Computed values

r2SCAN with spin–orbit coupling predicts that Cr2FeIrN (Pmm2) has an anisotropy constant K of 3.02 MJ/m³ and a magneto-crystalline anisotropy energy E_MCA of 0.37 meV per magnetic atom.

PET-OMat-S (machine-learned potential) gives FeCo₈ (I4/mmm) (-0.8% uniaxial strain along [100]) a mean atomic volume of 10.9 Å3/atom.

r2SCAN+U gives Sr₂NiRhO₅ (Cc) a separation of the two highest valence bands in the VBM spin channel of 0.07 eV.

r2SCAN meta-GGA predicts that LiInSi₂O₆ clinopyroxene has a convex hull distance ΔE_hull of 0.0 meV/atom, a cohesion energy of 5.69 eV/atom and a mass density of 4.03 g/cm3.

r2SCAN meta-GGA gives NaLa₂OsO₆(010) surface (P2₁/c) (O-terminated, with O beneath) an outward shift δz of outer O atoms with respect to mid-slab of -0.22 angstrom.

r2SCAN meta-GGA predicts that Sc₂Mg₃Ni₂ (Cmmm) has an interband part of Im ε(ω) at a photon energy of 0.5 eV of 57, an interband part of Im ε(ω) at a photon energy of 0.75 eV of 44, an interband part of Im ε(ω) at a photon energy of 1 eV of 48, an interband part of Im ε(ω) at a photon energy of 1.25 eV of 39, an interband part of Im ε(ω) at a photon energy of 1.5 eV of 26 and an interband part of Im ε(ω) at a photon energy of 2 eV of 21.

r2SCAN meta-GGA gives Sr₂Ca₆P (Fm3̄m) a plasma frequency ωp of 1.92 eV, an rms band velocity at the Fermi level of 2.84 ×10⁵ m/s, an interconnect figure of merit ρλ of 44.1 ×10⁻¹⁶ Ω m² and a spin polarisation of the current of -78 %.

r2SCAN meta-GGA gives Sc₃GaO₆(101̄1) surface (R3̄) (terminated by a half-occupied layer of Sc, with O and ScO₂ beneath, from the bulk band edges) a surface ionization energy of 6.00 eV.

DFT-LDA predicts that CaMgRb2I6 (Pm) has a me* of 0.35 m_0.

r2SCAN meta-GGA predicts that BaAuInGe₂ (I4mm) has a ħω_p (intraband, unscreened) of 5.41 eV, a minimum unscreened plasma energy over polarizations of 4.03 eV, an energy of the lowest-lying plasmon of 11.20 eV, a Q_LSP (−ε′/ε″) at 633 nm of 0.11, a total solar absorptance of an opaque surface of 38 % and a visible light transmittance of a 10 nm film of 33 %.

r2SCAN meta-GGA predicts that double perovskite Sr₂MgWO₆ (I4/m) has a Fröhlich polaron binding energy Ep (hole) of 331 meV and a Fröhlich polaron binding energy Ep (electron) of 243 meV.

r2SCAN+rVV10 predicts that (NH₄)₂Mg₃(SO₄)₃(OH)₂·2H₂O (Cmc2₁) has a mean atomic volume of 8.6 Å3/atom. As measured, it has a volume of 8.91 Å³/atom (296 K, diffraction).

r2SCAN meta-GGA gives Fe₅Co (P4/mmm) a partial DOS of Fe 3d states at EF per eV and Fe atom of 0.52 and a partial DOS of Co 3d states at EF per eV and Co atom of 0.17.

HSE06 hybrid DFT predicts that Al on N's site in AlN (F-43m) (remark: further charges may be stable) has a (+1/0) thermodynamic transition level above the valence band edge of 3.63 eV, a (+1/0) thermodynamic transition level below the conduction band edge of 0.93 eV, a (0/−1) thermodynamic transition level above the valence band edge of 3.79 eV and a (0/−1) thermodynamic transition level below the conduction band edge of 0.77 eV.

PET-MAD-S 1.6 (machine-learned potential) predicts that Ta₇W (Cmmm) (+2% uniaxial strain along [100]) has a mean atomic volume of 17.9 Å3/atom.

AM05 gives Mg₃Y₄Ag (P4/mmm) (remark: doubtful: it includes the strain energy of another functional's geometry) an enthalpy of formation of -0.14 eV/atom.